{"compound": "HfRhPtZn", "space_group": "F-43m", "method": "DFT (r2SCAN)", "calculated E_gap [eV]": 0.00}
{"compound": "TiPtSi", "space_group": "Pnma", "method": "DFT (r2SCAN)", "minimum platinum–silicon bond distance d_min [Å]": 2.39, "minimum titanium–silicon bond distance d_min [Å]": 2.63}
{"compound": "Y3RhAl3Sn2", "space_group": "P-62m", "method": "DFT (r2SCAN)", "bare intraband plasma frequency ħω_p [eV]": 2.96, "lowest of the three principal unscreened plasma energies [eV]": 2.89, "lowest bulk plasmon energy [eV]": 14.36, "solar-weighted absorptance of an optically thick sample [%]": 51, "luminous transmittance of a 10 nm thick film [%]": 22, "width of the hyperbolic frequency range [eV]": 0.00}
{"compound": "La2Mg4NiPd", "space_group": "Amm2", "method": "DFT (r2SCAN)", "bare intraband plasma frequency ħω_p [eV]": 3.13, "lowest of the three principal unscreened plasma energies [eV]": 2.14, "lowest bulk plasmon energy [eV]": 11.10, "localized surface plasmon resonance quality factor −ε_1/ε_2 at 633 nm": 0.34, "solar-weighted absorptance of an optically thick sample [%]": 38, "luminous transmittance of a 10 nm thick film [%]": 23}
{"compound": "TiRhPdCu", "space_group": "Pmmm", "method": "DFT (r2SCAN)", "superconducting T_c for a Coulomb pseudopotential of 0.10 [K]": 0.00, "superconducting T_c for a Coulomb pseudopotential of 0.16 [K]": 0.00}
{"compound": "AgLiCdSiS4", "space_group": "I-4", "method": "hybrid DFT (HSE06)", "cell volume per atom [Å³ per atom]": 21.5}
{"compound": "MnCu8", "space_group": "I4/mmm", "system": "on the lattice of MnPt8", "method": "hybrid DFT (HSE06)", "calculated E_gap [eV]": 0.00}
{"compound": "La2Ni2GeSi", "space_group": "P-6m2", "method": "DFT (r2SCAN)", "cell volume per atom [Å³ per atom]": 20.9}
{"compound": "Cs3Cu2CdBr9", "space_group": "P-3m1", "method": "r2SCAN+U+rVV10", "average Bader volume of Cs [Å³]": 35.1, "average Bader volume of Cu [Å³]": 12.0, "average Bader volume of Cd [Å³]": 16.6, "average Bader volume of Br [Å³]": 32.7}
{"compound": "single-layer WSSe (S side down) in contact with In(101)", "method": "r2SCAN+rVV10 with HSE06 band edges", "remark": "this method failed a lab check: a barrier's change between two contacts, against spectra", "Schottky barrier height for electrons [eV]": 0.184, "Schottky barrier height for holes [eV]": 1.746}
{"compound": "ZrMnGe", "space_group": "I4/mmm", "system": "(100) surface plane, 11.3 Å film", "method": "DFT-PBEsol", "surface energy σ [J m⁻²]": 2.28}
{"compound": "Zn2Ge", "space_group": "Fm-3m", "method": "DFT (r2SCAN)", "bulk modulus [GPa]": 74}
{"compound": "C8H16N2O12Se2V2", "space_group": "P-1", "method": "r2SCAN+rVV10", "cell volume per atom [Å³ per atom]": 9.7, "lab value": "volume = 10.04 Å³/atom (100 K, diffraction)"}
{"compound": "C10H6Cl2N2S2", "space_group": "P-1", "system": "at 3 GPa", "method": "DFT (r2SCAN)", "calculated lowest direct bandgap [eV]": 2.578}
{"compound": "half-Heusler MnPtSb", "method": "DFT (r2SCAN)", "magnetic moment [μB per atom]": 1.39, "lab value": "net moment = 1.37 μB/atom (at 2 K, by SQUID magnetometry, on a single crystal)"}
{"compound": "Y6Pd2Ga", "space_group": "Immm", "method": "DFT (r2SCAN)", "interband ε_2 at 0.5 eV": 62, "interband ε_2 at 0.75 eV": 50, "interband ε_2 at 1 eV": 34, "interband ε_2 at 1.25 eV": 30, "interband ε_2 at 1.5 eV": 27, "interband ε_2 at 2 eV": 16}
{"compound": "Ca6HfO8", "space_group": "Fm-3m", "system": "Ca vacancy defect", "method": "hybrid DFT (HSE06)", "(1-/2-) CTL above the VBM [eV]": 1.13, "(1-/2-) CTL below the CBM [eV]": 4.71}
{"compound": "CuGaAl6", "space_group": "P4/mmm", "method": "DFT (r2SCAN)", "remark": "metallic, and in good metals electrons carry most of the heat", "bulk modulus divided by modulus of rigidity": 2.68, "longitudinal sound velocity v_L [km/s]": 5.94, "transverse sound velocity [km/s]": 2.97, "Debye-averaged speed of sound [km/s]": 3.33, "Debye temperature T_D [K]": 399, "lower limit of lattice thermal conductivity [W/(m·K)]": 1.1}
{"compound": "ScHf2ZrN4", "space_group": "P2/m", "method": "SG4", "density of states within about 0.4 eV of the Fermi energy [states/eV per atom]": 0.288}
{"compound": "cubic SrF2(110)/tetragonal HgCdTe2(100) [zincblende (110)] heterojunction", "method": "r2SCAN+rVV10 with HSE06 band edges", "VBM of SrF2 relative to HgCdTe2 [eV]": -4.48, "CBM of SrF2 relative to HgCdTe2 [eV]": 4.16}
{"compound": "Yb2Co12P7", "space_group": "P-6", "method": "DFT (r2SCAN)", "ΔH_f [eV atom⁻¹]": -0.69}
{"compound": "CaHfIr2Al", "space_group": "I-4m2", "method": "DFT (r2SCAN)", "remark": "metallic, and in good metals electrons carry most of the heat", "electronic heat conductivity λ_e at room temperature by the Wiedemann–Franz–Lorenz law [W/(m·K)]": 28, "bulk modulus divided by modulus of rigidity": 3.51, "longitudinal sound velocity v_L [km/s]": 4.15, "transverse sound velocity [km/s]": 1.88, "Debye-averaged speed of sound [km/s]": 2.12, "Debye temperature T_D [K]": 233, "lower limit of lattice thermal conductivity [W/(m·K)]": 0.60}
{"compound": "ordered GeS0.2Se0.4Te0.4", "space_group": "R3m", "method": "DFT-PBEsol", "min. optical phonon freq. at Γ (imag. as negative) [1/cm]": -92.66}
{"compound": "ordered BaTe0.5Se0.5", "space_group": "R-3m", "system": "free holes", "method": "r2SCAN + spin-orbit coupling", "S (600 K, doping 1e+18 cm⁻³) [uV/K]": 582, "S (600 K, doping 1e+19 cm⁻³) [uV/K]": 387, "S (600 K, doping 1e+20 cm⁻³) [uV/K]": 215, "S (600 K, doping 1e+21 cm⁻³) [uV/K]": 100}
{"compound": "Li2VO(SO4)2", "space_group": "I4cm", "method": "r2SCAN+U", "modulus of elasticity in shear [GPa]": 26.9, "elastic modulus (E) [GPa]": 67.7, "Poisson ratio": 0.26, "D_calc [g/cc]": 2.68, "bulk modulus B [GPa]": 38.1, "universal anisotropy index A^U": 3.0}
{"compound": "Cu3Si", "space_group": "I4/mmm", "method": "DFT (r2SCAN)", "resistivity–mean free path product along the worst axis [×10⁻¹⁶ Ω m²]": 10.6}
{"compound": "Ni3Cu5", "space_group": "P4mm", "method": "rev-vdW-DF2", "density of states within about 0.2 eV of the Fermi energy [states/eV per atom]": 0.886}
{"compound": "FeB-type MnB", "method": "DFT-PBEsol", "μ_spin(Mn) [μ_B]": 1.69}
{"compound": "MgGaAt5", "space_group": "P21/m", "method": "r2SCAN+rVV10", "magnetic moment [μB per atom]": 0.00}
{"compound": "CuHfP2", "space_group": "P4/nmm", "method": "DFT (r2SCAN)", "ΔH_f [eV atom⁻¹]": -0.76}
{"compound": "PtTe2", "space_group": "P-3m1", "method": "r2SCAN+D3(BJ)", "density of states within about 0.2 eV of the Fermi energy [states/eV per atom]": 0.410}
{"compound": "C7H12O10PbS", "space_group": "P-1", "method": "r2SCAN+rVV10", "energy above the convex hull [meV atom⁻¹]": 105, "E_coh per atom [eV atom⁻¹]": 4.60, "D_calc [g/cc]": 2.79, "energy of formation including the spin-orbit interaction [eV atom⁻¹]": -0.821}